Computed values

Sc2CoAl4Ge2 in I4/mmm; MS-B86bl; density of states within about 0.2 eV of the Fermi level: 0.251 states/eV per atom
CaCu2S2 in P-3m1; r2SCAN+rVV10; formation energy: -1.12 eV per atom
SnO1.262S0.738 in P42/mnm, random alloy; r²SCAN (remark: The cell didn't keep the structure that is given, since its atoms moved up to 1.6 Å from their sites, so its values are those of a distorted form); volume: 16.6 Å³ per atom
cubic SrRuO₃ in Pm3̄m, cubic; r²SCAN; mean spins with what they induce (Ru): 2.04 μB
LiAgPdF₆ in P3̄1c, trigonal; r²SCAN; field gradient Vzz (F): 20.4 ×10²¹ V/m²; field gradient's asymmetry (F): 0.24
AgCuInGaTe₄(101) slab in I4̄, tetragonal, terminated by Te over Ga, from the bulk band edges; HSE; surface ionization energy: 5.35 eV
eulytite (Bi₄Si₃O₁₂); HSE; computed band gap: 5.33 eV [experimental value: optical gap 4.35 eV (single crystal, transmission cut-off wavelength)]
CuAuGa₂O₄ in P6̄m2, hexagonal, N_O center, Wyckoff site 2h, x = 1/3, y = 2/3, z = 0.32, optimal growth conditions for forming this defect; r2SCAN with HSE06 band edges; formation energy with Fermi level at valence band top (charge 0): 3.48 eV; formation energy with Fermi level at valence band top (charge -1): 3.61 eV
ScTaFeRu in P4mm, 99Ru Mössbauer spectrum; r²SCAN; isomer shift against Ru metal (Ru): -0.01 mm/s; quadrupole coupling (Ru): 0.10 mm/s; field gradient Vzz (Ru): 1.35 ×10²¹ V/m²; field gradient's asymmetry (Ru): 0.00
AgSc(SeO₄)₂ in C2/m, monoclinic; r²SCAN; electron Frohlich coupling: 2.78; electron polaron binding: 136 meV; electron polaron mass: 0.98 m_e; hole Frohlich coupling: 7.35; mean longitudinal polar phonon: 47 meV
β-AgIO₃; r2SCAN+rVV10; shear modulus: 15.8 GPa; Young's modulus: 42.4 GPa; Poisson ratio: 0.34; density: 6.24 g/cm³; hydrostatic bulk modulus: 41.9 GPa; universal anisotropy index: 0.71 [experimental value: AgIO3 (orthorhombic, Pca21): density 5.89 g/cm³]
CaCoRuC₂ in I4̄m2, tetragonal; r²SCAN; wavelength (dip in reflectance): 460 nm; reflectance (dip in reflectance): 36 %
HgAl2Se4 in Fd-3m, holes; HSE06 + SOC; Seebeck coefficient at 300 K (doping 1e+18 per cm³): 583 μV/K; Seebeck coefficient at 300 K (doping 1e+19 per cm³): 387 μV/K; Seebeck coefficient at 300 K (doping 1e+20 per cm³): 210 μV/K; Seebeck coefficient at 300 K (doping 1e+21 per cm³): 75 μV/K
Pb₂ZrTiO₆ in I4mm, tetragonal, V_O center, site at 0 0 0.45, multiplicity 2, Wyckoff letter a; HSE (remark: further charges may be stable); transition level above valence band (+2/0): 2.92 eV; transition level below conduction band (+2/0): 0.52 eV
thortveitite-type indium disilicate (010) with a half-Heusler yttrium platinum antimonide (110) overlayer; r2SCAN+rVV10; work of separation: 2.14 J/m²; shortest distance across: 2.11 Å; interface dipole: -0.34 eV
C₈H₁₀N₂ in P2₁/c, monoclinic; r2SCAN+rVV10; highest phonon frequency: 3092 cm-1; mean phonon frequency: 1233 cm-1; Debye temperature of the mean phonon frequency: 2365 K; widest phonon gap: 788 cm-1; zero point energy: 229.3 meV/atom; isochoric specific heat at 298 K: 1.25 J/(g K)
GdPS₄ in I4₁/acd, tetragonal; r²SCAN; net magnetic moment: 0.00 μB per atom
Sr₇CaMnTi₇O₂₄ in R3m, rhombohedral; r2SCAN+U; formation energy: -3.34 eV per atom
B4 ZnO, (Ag_Zn + Znᵢ) complex; HSE; binding energy (positive if they attract) (Ag_Zn(-1) + Zn_i(+2) → Ag_Zn–Zn_i(+1)): 2.04 eV
Sr₂CuO₂Br(112̄0) slab in R3̄m, rhombohedral, 4.0 Å thin film; HSEsol; surface ionization energy: 4.40 eV
orthorhombic palladium disulfide (001) with a monoclinic cobalt monogermanide (001) overlayer; r2SCAN+rVV10; shortest distance across: 2.09 Å; interface dipole: -1.02 eV
NaTl3Pa2Te6 in C2/m; r2SCAN+rVV10; net magnetic moment: 0.00 μB per atom
Ca₂CrZrO₆ in P2₁/c, monoclinic; r2SCAN+U; volume: 11.7 Å³ per atom
BiIn2SbO8 in Cmmm, 121Sb Mössbauer spectrum; r²SCAN; isomer shift against InSb (Sb): 7.99 mm/s; quadrupole coupling (Sb): -4.43 mm/s; field gradient Vzz (Sb): 10.1 ×10²¹ V/m²; field gradient's asymmetry (Sb): 0.95
Ba₃GeO₅ in I4/mcm, tetragonal; HSE; net magnetic moment: 0.00 μB per atom
LaMg8Cu4 in I4/mmm; r²SCAN; mean Bader charge (La): 0.97 e; mean Bader charge (Mg): 1.21 e; mean Bader charge (Cu): -2.52 e
Ti₃CoIr₂ in P4/mmm, tetragonal; r²SCAN; colour CIELAB (L*): 77; colour CIELAB (a*): 2; colour CIELAB (b*): 0.00; colour CIELAB (C*): 2
ZrBr₂ in P6₃/mmc, hexagonal; r²SCAN; volume: 26.2 Å³ per atom
NaSr2Y2AsS4 in C2/m, (31-2) surface; r²SCAN; surface energy: 0.48 J/m²
CsPm₃F₁₀ in Fm3̄m, cubic; HSE (remark: 4f levels left out); computed band gap: 9.13 eV
ZrCoIrGa in F4̄3m, cubic; r²SCAN; bulk modulus: 188 GPa
Gd₃PuB₂₄ in P4/mmm, tetragonal; r²SCAN; formation energy: -0.50 eV per atom